Computed values

compound & symmetry & case & method & remark & result & experiment \\
\hline
Sr2TbPaS6 & P21/c & - & r2SCAN+rVV10 & 4f levels left out & distance to the convex hull 0.0 meV/atom; ρ$_{calc}$ 4.85 g/cc; DFT+SOC formation energy -2.246 eV atom⁻¹ & - \\
IAtCl2 & P-1 & at 0.5 GPa & rVV10 & doubtful: the gap is so narrow that the bands may be inverted & orientationally averaged effective hole mass (harmonic average) 0.445 m₀ & - \\
BiBaF$_{6}$ & R$\bar{3}$m & - & r2SCAN & - & average Bader volume of Ba 23.9 Å^3; average Bader volume of Bi 15.0 Å^3; average Bader volume of F 15.4 Å^3 & - \\
Sc$_{6}$GeS$_{5}$ & C2/m & - & HSE06 & - & computed bandgap 0.00 eV & - \\
Co$_{8}$NbTa$_{2}$Ti & Pmm2 & Ti$_{\mathrm{Ta}}^{×}$ defect (next to 12 Co, 2 Ta and 2 Ti), 24-atom cell & r2SCAN & doubtful & density of states N(E) averaged over approximately E$_{F}$ ± 0.4 eV 1.077 states/eV per atom; spin polarisation in the vicinity of the Fermi level -4.07 %; net μ$_{spin}$ per cell 22.1 Bohr magnetons; largest local spin magnetic moment μ$_{spin}$ 1.578 Bohr magnetons & - \\
Pt$_{2}$ScLaGe$_{2}$ & P$\bar{3}$m1 & (01$\bar{1}$2)-oriented surface & r2SCAN & - & surface energy σ 1.29 J/m² & - \\
zinc manganite & I4$_{1}$/amd & - & r2SCAN+U & - & abs(C$_{Q}$) for Mn 13.7 MHz; highest Mn NQR frequency 4.01 MHz; V$_{zz}$(O) -3.62 ×10²¹ V/m²; O quadrupolar asymmetry parameter η$_{Q}$ 0.57; abs(C$_{Q}$) for O 2.24 MHz; highest O NQR frequency 0.637 MHz & - \\
Mn$_{6}$YGe$_{6}$ & P6/mmm & - & r2SCAN+DMFT at 600 K with a fixed double counting & - & magnetic-ion contribution to the states at the poorer edge of the DMFT gap (0 if there is no gap or a wide band sets it) 0.00 %; average long-lived magnetic moment of the Mn atoms from DMFT 1.80 Bohr magnetons & - \\
SnCd$_{3}$Te$_{4}$ & R$\bar{3}$m & on the lattice of Pb3SnTe4 & PBEsol & without LO-TO splitting & highest optical phonon frequency at Γ 110 cm⁻¹ & - \\
SnIn$_{3}$Mg$_{2}$ & Fmmm & - & r2SCAN & - & reflectance (λ = 450 nm) 78 %; reflectance (λ = 550 nm) 86 %; reflectance (λ = 633 nm) 87 %; reflectance (λ = 650 nm) 87 % & - \\
BaZrO$_{3}$/LaY$_{0.75}$Ga$_{0.25}$O$_{3}$ heterojunction, (001) orientation, at the in-plane lattice constant of BaZrO$_{3}$ & - & - & a dielectric-dependent hybrid + SOC & - & valence band discontinuity ΔE$_{v}$ (positive if higher in BaZrO$_{3}$) -0.217 eV; computed E$_{g}$(BaZrO$_{3}$) 5.163 eV; computed E$_{g}$(LaY0.75Ga0.25O3) 6.258 eV & - \\
Al$_{3}$GaAg$_{3}$ & P6$_{3}$/m & - & r2SCAN & - & silver 4d density of states at the Fermi energy per eV per silver atom 0.074; gallium 4s density of states at the Fermi energy per eV per gallium atom 0.26; gallium 4p density of states at the Fermi energy per eV per gallium atom 0.25; aluminum 3p density of states at the Fermi energy per eV per aluminum atom 0.24 & - \\
SnSrS$_{2}$ & P2$_{1}$/c & (010)-oriented surface, top layer SrSnS, then S, from the bulk band edges & r2SCAN+rVV10 & - & surface ionization potential (IP) 3.89 eV & - \\
ScCuOS & P4/nmm & - & r2SCAN & - & heat capacity per unit mass at constant volume and 298 K 0.545 J/g·K & - \\
GaBe$_{2}$CsF$_{8}$ & R$\bar{3}$m & - & r2SCAN & - & conduction-band density-of-states effective mass 0.69 m₀; effective density of states in the conduction band at 300 K 1.4e+19 cm^-3; energy difference between the first and second conduction bands 2.33 eV; hole effective mass m$_{p}$* 5.8 m₀; hole DOS effective mass 11 m₀; N$_{v}$ at 300 K 8.9e+20 cm^-3 & - \\
AlTlSe$_{2}$ & I4/mcm & - & r2SCAN + SOC & The undoped crystal's own electrons and holes change the coefficient by 10 μV/K or more up to 10¹⁸ per cm³ at 600 K and up to 10¹⁹ at 900 K, and the second set's often at heavier doping and lower temperature too. Those values hang on the gap, and on giving electrons and holes the same relaxation time. r2SCAN usually makes a gap too narrow. HSE06 gives these bands a gap of 0.79 eV & intrinsic thermopower at 600 K -166 μV/K; intrinsic thermopower at 900 K -135 μV/K & - \\
YAuOTe & P4/nmm & - & HSE06 & - & computed bandgap 1.40 eV & - \\
Aem2 Ta3S2(010) on Cmce BaSiN2(010) & - & - & r2SCAN+rVV10 & this method failed a lab check: work of separation & ideal work of separation 0.589 J/m² & - \\
wolframite-type magnesium tungstate & - & Ti$_{\mathrm{W}}$ defect, 1 in 8 & r2SCAN & - & net μ$_{spin}$ per cell 2 Bohr magnetons; largest local spin magnetic moment μ$_{spin}$ 0.788 Bohr magnetons & - \\
LuYO$_{3}$ & Pnma & - & r2SCAN+D3(BJ) & - & softest optical mode frequency at q = 0 (negative if unstable) -60.16 cm⁻¹; mean clamped-ion dielectric constant 4.143; polarization-averaged long-wavelength refractive index 2.035 & - \\
CH$_{3}$N$_{3}$O$_{2}$S & P$\bar{1}$ & - & HSE06+D3 & - & atomic volume 11.4 A^3/atom & volume = 11.45 Å³/atom (120 K, diffraction) \\
Ca3Ni2Zn4 & C2/m & - & r2SCAN & - & CIE L* 83; a* (CIELAB colour) 0.00; b* (CIELAB color) 4; C*$_{ab}$ 4 & - \\
Ga$_{2}$CuY$_{2}$ & P4/mbm & - & r2SCAN & - & hyperbolic window width 0.00 eV; avg. Im ε$_{inter}$ for λ from 800 to 2500 nm 34 & - \\
Au$_{2}$Pd$_{8}$Fe & C2/m & - & r2SCAN & - & volume scaling exponent of the magnetic moment 0.15; bulk modulus 177 GPa & - \\
K4CuZn3F12 & Im-3m & - & r2SCAN shifted to the HSE06 gap & - & refractive index n (λ → ∞) 1.46; optical permittivity ε$_{opt}$ 2.14; real part of the complex refractive index at 589 nm 1.47; Abbe number 82; lowest photon energy with direct absorption coefficient α$_{dir}$ ≥ 1 μm⁻¹ 4.18 eV; computed E$_{onset}$ − E$_{g}$ 0.09 eV & - \\
orthorhombic InBr(010) grown on cubic PbS(100) & - & - & r2SCAN+rVV10 with HSE06 band edges & - & valence band discontinuity ΔE$_{v}$ (positive if higher in InBr) 0.00 eV & - \\
C$_{8}$H$_{10}$Mn$_{3}$N$_{8}$O$_{10}$ & P2$_{1}$/c & - & r2SCAN+rVV10 & - & distance to the convex hull 143 meV/atom; cohesive energy per atom 4.91 eV atom⁻¹; ρ$_{calc}$ 2.33 g/cc & - \\
LaNb7O12 & P21/c & electrons & HSE06 & - & peak thermoelectric power factor per relaxation time at 300 K 5.2 ×10¹⁰ W/(m K² s); peak thermoelectric power factor per relaxation time at 600 K 6.7 ×10¹⁰ W/(m K² s); peak thermoelectric power factor per relaxation time at 900 K 7.2 ×10¹⁰ W/(m K² s) & - \\
Mg6NPBi2 & Fm-3m & - & GAM & - & atomic volume 20.7 A^3/atom & - \\
Zr$_{2}$Hf$_{2}$Mg & C2/c & - & r2SCAN & - & (ρλ)_max (worst transport axis) 23.5 ×10⁻¹⁶ Ω m² & - \\
double perovskite ScBa$_{2}$SbO$_{6}$ & - & (110)-oriented surface & r2SCAN & - & surface energy σ 1.46 J/m² & - \\
P2S3 & P21/c & - & r2SCAN+rVV10 & - & distance to the convex hull 26 meV/atom; cohesive energy per atom 3.45 eV atom⁻¹; ρ$_{calc}$ 2.32 g/cc & - \\